How well do first-principles methods describe siderite (FeCO3) (R-3c)?

C33
- expt.: 125 GPa (by Brillouin spectroscopy)
- calculated, DFT-HSE06: 140 GPa
- calculated, r2SCAN+rVV10: 150 GPa
- calculated, B3LYP: 136 GPa
- calculated, r2SCAN0: 152 GPa
- calculated, r2SCAN+D4: 149 GPa
- calculated, DFT-PBEsol: 135 GPa
- calculated, DFT-r2SCAN: 132 GPa
- calculated, r2SCANh: 149 GPa
- calculated, revTPSS: 136 GPa
- calculated, BEEF-vdW: 119 GPa
- calculated, PBE0: 141 GPa
- calculated, DFT-PBE: 128 GPa
- calculated, LAK: 141 GPa
- calculated, DFT (LDA): 155 GPa

Volume
- expt.: 9.75 Å³/atom (diffraction)
- expt.: 9.77 Å³/atom (diffraction)
- expt.: 9.75 Å³/atom (diffraction)
- expt.: 9.76 Å³/atom (diffraction)
- calculated, optB86b-vdW: 9.59 Å³/atom
- calculated, PBE0: 9.81 Å³/atom
- calculated, BEEF-vdW: 10.22 Å³/atom
- calculated, DFT (LDA): 8.89 Å³/atom
- calculated, CHGNet 0.3.0 (machine-learned potential): 10.19 Å³/atom
- calculated, rev-vdW-DF2: 9.6 Å³/atom
- calculated, AM05: 9.47 Å³/atom
- calculated, MS2: 8.31 Å³/atom
- calculated, DFT-PBEsol: 9.394 Å³/atom
- calculated, HSEsol: 9.47 Å³/atom
- calculated, DFT-PBE: 9.928 Å³/atom
- calculated, RPBE: 10.5 Å³/atom
- calculated, DFT-r2SCAN: 9.65 Å³/atom
- calculated, DFT-HSE06: 9.82 Å³/atom

C12
- expt.: 112 GPa (by Brillouin spectroscopy)
- calculated, AM05: 112 GPa
- calculated, DFT-HSE06: 116 GPa
- calculated, revTPSS: 111 GPa
- calculated, DFT (LDA): 123 GPa
- calculated, r2SCAN0: 125 GPa
- calculated, r2SCANh: 123 GPa
- calculated, BEEF-vdW: 96.1 GPa
- calculated, DFT-PBEsol: 109 GPa
- calculated, PBE0: 117 GPa
- calculated, r2SCAN+rVV10: 124 GPa
- calculated, HSEsol: 125 GPa
- calculated, MS2: 94 GPa
- calculated, DFT-PBE: 99.3 GPa
- calculated, DFT-r2SCAN: 119 GPa